Crystal; Symmetry; System; Functional; Remark; Result; measured
tetragonal intermetallic Zr2Au2In; P4/mbm, no. 127; (100) face, In termination above Au and, on the other side, Au termination above Zr; r2SCAN meta-GGA; -; "mean specific surface energy 1.53 J/m2; average of the principal surface stresses (mean of both faces, tension positive) 3.0 N/m"; -
trigonal In4NPAs2; P3m1, no. 156; +3% biaxial strain parallel to (10-10), zero out-of-plane strain; SevenNet-0 (machine-learned potential); -; "strain energy E_s 14.96 meV/atom; average in-plane stress (σ_xx + σ_yy)/2 (tensile > 0) 3.007 GPa"; -
tetragonal RaPtCm2O5; P4/mbm, no. 127; -; r2SCAN meta-GGA; -; V/N 15.2 Å^3/atom; -
monoclinic copper vanadium oxide (CuV3O8); Cm, no. 8; -; PBEsol+U; -; highest polar LO phonon frequency 1049 cm^-1; -
orthorhombic chromium boride (CrB); Pnma, no. 62; -; r2SCAN meta-GGA; -; "modulus of elasticity in shear 190 GPa; tensile modulus 434 GPa; Poisson ratio (ν) 0.14; ρ_calc 6.18 g cm⁻³; bulk modulus −V(∂P/∂V) 201 GPa; universal anisotropy factor A_U 0.30"; "CrB (Cmcm): bulk modulus 269 GPa (powder, X-ray diffraction under hydrostatic compression); CrB (orthorhombic, Cmcm): density 6.17 g/cm³"
P21/m TaSe3(001) on P21/c HfO2(10-1); -; -; r²SCAN+rVV10 with HSE06 band edges; this method failed a lab check: a barrier's change between two metals on one substrate; "Φ_Bn 3.35 eV; Φ_Bp 2.31 eV"; -
tetragonal intermetallic MgRh3In2; P4/mmm, no. 123; -; r2SCAN meta-GGA; -; "small-sphere absorption in water over the 400–700 nm range 20 μm²/μm³; small-sphere absorption in water over the 700–1350 nm range 6.0 μm²/μm³"; -
orthorhombic potassium palladium cobalt sulfide (K2Pd2CoS4); Fmmm, no. 69; (110) face, 5.3-Å-thick slab; HSE06 hybrid DFT; -; max. atomic spin moment m_s 2.037 μ_B; -
Fm-3m TiC(100) on Fm-3m Be2C(111); -; -; r²SCAN+rVV10 with HSE06 band edges; this method failed a lab check: a barrier's change between two metals on one substrate; "Φ_Bn 1.57 eV; Φ_Bp 0.338 eV"; -
tetragonal intermetallic La12ScSn3; P4/mmm, no. 123; -; r2SCAN meta-GGA; -; total magnetic moment per atom 0.00 μB per atom; -
B-Ta2O5; -; point defect H_i, growth conditions most conducive to defect formation; r²SCAN with HSE06 band edges; -; formation energy for E_F in the middle of the band gap -0.12 eV; -
triclinic Mo2Ag2O7; -; point defect V_Ag, Wyck. 2i, x/a = 0.21, y/b = 0.21, z/c = 0.23; r²SCAN with HSE06 band edges; further charges may be stable; "zero-phonon line (ZPL) for electron capture at q = 0 2.53 eV; lattice relaxation energy for electron capture by the 0 charge state 0.63 eV; mean phonon energy ħω for electron capture at q = 0 57 meV; configuration-coordinate crossing-point barrier for electron capture by the 0 charge state 1.43 eV; free-to-bound emission peak (radiative electron capture, initial q = 0) 1.90 eV; FWHM at room temperature of the luminescence from electron capture by a centre of charge 0 0.50 eV"; -
rhombohedral lithium samarium iron oxide (LiSm2FeO6); R-3, no. 148; -; r²SCAN+U; -; "V_zz(Li) 0.071 ×10²¹ V/m²; η of the EFG at Li 0.00; magnitude of C_Q(Li) 0.068 MHz; highest Li NQR frequency 0.034 MHz; V_zz(Fe) 0.54 ×10²¹ V/m²; η of the EFG at Fe 0.13"; -
Cs5PuO6; C2/m; -; r²SCAN shifted to the HSE06 gap; -; "n_a(589 nm) 1.97; refractive index along the b axis at 589 nm 1.98; refractive index n for 589 nm light polarised normal to (001) 2.00"; -
monoclinic PbFr2PoSe; P2_1/m, no. 11; -; r²SCAN+rVV10; -; V/N 50.9 Å^3/atom; -
orthorhombic Ru2CaGeC; Cmcm, no. 63; (100) face, Ru2CaGeC termination above Ru2CaGeC; r2SCAN meta-GGA; -; "outward displacement of the outermost Ca atoms relative to the slab centre -0.22 Å; outward displacement of the outermost Ru atoms relative to the slab centre -0.07 Å; outward displacement of the outermost Ge atoms relative to the slab centre 0.03 Å; outward displacement of the outermost C atoms relative to the slab centre -0.04 Å"; -
rhombohedral lead magnesium tin telluride (Pb2MgSnTe4); R-3m, no. 166; -; MACE-MPA-0 (machine-learned potential); -; minimum optical phonon frequency ω_min at the Γ point (imaginary modes negative) 34.44 cm^-1; -
tetragonal GeS2; I-42d, no. 122; point defect N_S, growth conditions most conducive to defect formation; r²SCAN with HSE06 band edges; -; "formation energy (charge +3, Fermi level at VBM) 1.86 eV; formation energy (charge +2, Fermi level at VBM) 2.62 eV; formation energy (charge 0, Fermi level at VBM) 3.06 eV; formation energy (charge -1, Fermi level at VBM) 4.28 eV"; -
orthorhombic Ga2PbSe2S2; Cccm, no. 66; -; r²SCAN+rVV10 shifted to the HSE06 gap; -; "photon energy at which the direct absorption coefficient reaches 1 μm⁻¹ 3.14 eV; theoretical absorption onset relative to the band gap 0.26 eV; photon energy at which the direct absorption coefficient reaches 10 μm⁻¹ 3.38 eV; direct absorption coefficient at 589 nm 0.00 per μm; ideal solar conversion efficiency of a 0.5 micron thick PV cell without phonon-assisted absorption 2.9 %"; -
orthorhombic Mg3Se2S; Cmc2_1, no. 36; -; r2SCAN meta-GGA; -; total magnetic moment per atom 0.00 μB per atom; -
La2CoCu2; C2/m; -; r2SCAN meta-GGA; -; "modulus of elasticity in shear 15.8 GPa; tensile modulus 43.2 GPa; Poisson ratio (ν) 0.37; ρ_calc 6.94 g cm⁻³; bulk modulus −V(∂P/∂V) 55.2 GPa; universal anisotropy factor A_U 0.79"; -
P2/c ZnWO4(010) on P-3m1 La2O3(0001); -; -; r²SCAN+rVV10 with HSE06 band edges; -; "valence band offset E_v(ZnWO4) − E_v(La2O3) -1.17 eV; conduction band offset E_c(ZnWO4) − E_c(La2O3) -2.10 eV"; -
monoclinic silver chromium titanium selenide (Ag3Cr2TiSe6); C2/m, no. 12; -; r2SCAN meta-GGA; -; total magnetic moment per atom 0.42 μB per atom; -
1T-PtS2; -; under +2.25% shear between [1-100] and [0001]; r²SCAN+D3(BJ)-ATM; -; "strain energy E_s 0.578 meV/atom; τ_shear 0.421 GPa"; -